According to r2SCAN, GaGe₂Lu₃Mg₂O₁₂ (space group I4₁/acd) has an atomic volume of 11 Å3/atom.
At the HSE06 level, AsPbSbZn (space group Cc) shows an atomic volume of 30 Å3/atom.
At the r2SCAN level, CaCd₂Cs₂S₄ (space group C2/m) (uniaxial [100] strain of +2.4%) shows an atomic volume of 30 Å3/atom.
According to r2SCANh, Mg₁₁O₄₈RuW₁₂ (space group C2) has an atomic volume of 11 Å3/atom.
At the r2SCAN level, NaCuS4O14 (space group P21/c) shows an atomic volume of 14 Å3/atom.
At the r2SCAN+rVV10 level, Bi2Cr5O18 (space group P1) shows an atomic volume of 15 Å3/atom.
At the r2SCAN+rVV10 level, GaHgISeTe (space group Cm) shows an atomic volume of 32 Å3/atom.
At the r2SCAN level, CoHf₄Zn (space group P4/mmm) shows an atomic volume of 18 Å3/atom.
At the r2SCAN level, Zr3Al3C (space group Fd-3m) shows an atomic volume of 17 Å3/atom.
At the r2SCAN+rVV10 level, As₂La₁₆O₁₆Se₂Te₃ (space group C2/m) shows an atomic volume of 22 Å3/atom.
According to r2SCAN, Ca4MgZnGa2 (space group R-3m) has an atomic volume of 25 Å3/atom.
At the PET-MAD-S 1.6+D3(BJ) (machine-learned potential) level, ClIZr (space group P1) (ordered, space group P1) shows an atomic volume of 28 Å3/atom.
According to PBEsol, Cd₃La₂Pt₃ (space group Amm2) has an atomic volume of 22 Å3/atom.
According to PET-MAD-S 1.6 (machine-learned potential), ordered Cd₀.₆Hg₀.₄S₀.₈Te₀.₂ (space group Imm2) (ε_biax = +3% in the (100) plane) has an atomic volume of 28 Å3/atom.
According to r2SCAN, Cu₂SrZn₄ (space group I4/mmm) has an atomic volume of 16 Å3/atom.
At the PBEsol level, LaLiS₂ (space group I4₁/amd) shows an atomic volume of 23 Å3/atom.
According to r2SCAN+rVV10, ZrBr2 (space group R-3m) has an atomic volume of 25 Å3/atom.
According to r2SCAN, hexagonal Gd₂O₃ (ε_biax = -3.6% in the (10-10) plane) has an atomic volume of 14 Å3/atom. When unstrained Gd2O3 (Ia-3) is measured, the volume is 15.70 Å³/atom (diffraction).
At the r2SCAN level, Cr₅V₄ (space group I4/mmm) shows an atomic volume of 13 Å3/atom.
According to HSE06, LiN₃Si₂ (space group Cmc2₁) has an atomic volume of 10 Å3/atom.
At the r2SCAN level, Mn₃SiW₂ (space group P6₃/mmc) shows an atomic volume of 13 Å3/atom.
At the PBEsol level, NaO₂Y (space group P6₃/mmc) (uniaxial [11-20] strain of +2%) shows an atomic volume of 14 Å3/atom. In the lab, unstrained NaO2Y (C2/c) shows a volume of 13.62 Å³/atom (diffraction).
At the SevenNet-0 (machine-learned potential) level, Au₃Cu (space group I4/mmm) shows an atomic volume of 17 Å3/atom. When Au3Cu (Pm-3m) is measured, the volume is 15.76 Å³/atom (diffraction).
According to r2SCAN, KBaSr2CdAsS3 (space group Pm) has an atomic volume of 30 Å3/atom.
According to PET-MAD-S 1.6 (machine-learned potential), CdCu₂PbS₂Se₂ (space group Fmm2) has an atomic volume of 24 Å3/atom.
According to r2SCAN, Ca2Si8PoO20 (space group I422) has an atomic volume of 13 Å3/atom.
At the r2SCAN level, Al₂Ga₃La₃O₁₄Sn (space group P321) shows an atomic volume of 13 Å3/atom.
At the r2SCAN level, ordered Si₀.₇₅Ge₀.₂₅ (space group Fm-3m) shows an atomic volume of 16 Å3/atom.
At the HSE06 level, ordered SrSe₀.₅Te₀.₅ (space group P4/nmm) shows an atomic volume of 40 Å3/atom.
According to HSE06, cubic O₃Sm₂ (non-spin-polarized) has an atomic volume of 16 Å3/atom. As measured, O3Sm2 (Ia-3) has a volume of 16.25 Å³/atom (diffraction).
At the r2SCAN+U+rVV10 level, CrF₇Mn (space group C222₁) shows an atomic volume of 11 Å3/atom.
According to HSE06, Al₄CoPt₃ (space group R3) (under 1.5 GPa pressure) has an atomic volume of 14 Å3/atom.